Calculated properties

1. BP in Fmm2: GFN1-xTB (tight binding) computed band gap 0.4 eV [experimental value: BP (zinc blende, F-43m): band gap 2.0 eV]
2. Hf4AuCuAl6 in C2/m, -0.5% biaxial strain in the (001) plane: GGA-PBEsol computed band gap 0.0 eV
3. monoclinic PtClF in P2₁: HSE computed band gap 2.6 eV
4. monoclinic Cs₃Sc₃Mo₂S₁₀ in C2/m: HSE computed band gap 0.0 eV
5. orthorhombic formonitrile (HCN) in Imm2: optB86b-vdW computed band gap 6.3 eV
6. inverse perovskite barium lithium fluoride, pressurized to 6 GPa: PBE0@PBE computed band gap 9.8 eV [experimental value: LiBaF3 (Pm-3m) at ambient pressure: optical gap 10.08 eV (single crystal, VUV absorption edge)]
7. orthorhombic Tl₂SrF₄ in Pbam: GGA-PBE computed band gap 3.3 eV
8. rhombohedral NiSnF₆ in R3̄: r²SCAN computed band gap 3.3 eV
9. cotunnite titanium(IV) oxide: r²SCANh computed band gap 3.1 eV [experimental value: TiO2 (anatase, I41/amd): band gap 3.2 eV (bulk value)]
10. L12 Pd₃Sn, at the lattice parameters of Pd₃Pb: HSE computed band gap 0.0 eV
11. orthorhombic lanthanum orthoborate (LaBO₃) in Pnma: HSE computed band gap 6.7 eV
12. W3Cr5 in Cmm2: LDA computed band gap 0.0 eV
13. rhombohedral K₅Ni₂F₁₂ in R3̄m: r²SCAN+U computed band gap 0.0 eV
14. gallium monophosphide (GaP), (110) surface slab, thickness ~10 Å, N replacing the outermost P atoms: PBE+D3(BJ) (remark: doubtful: so small a gap may close between the k-points) computed band gap 0.1 eV
15. orthorhombic tin(II) bromide iodide (SnIBr) in Imma: DD-RSH-CAM with spin-orbit coupling computed band gap 1.5 eV
16. rhombohedral RbMn₃CrO₈ in R3m: r²SCAN+rVV10 computed band gap 1.4 eV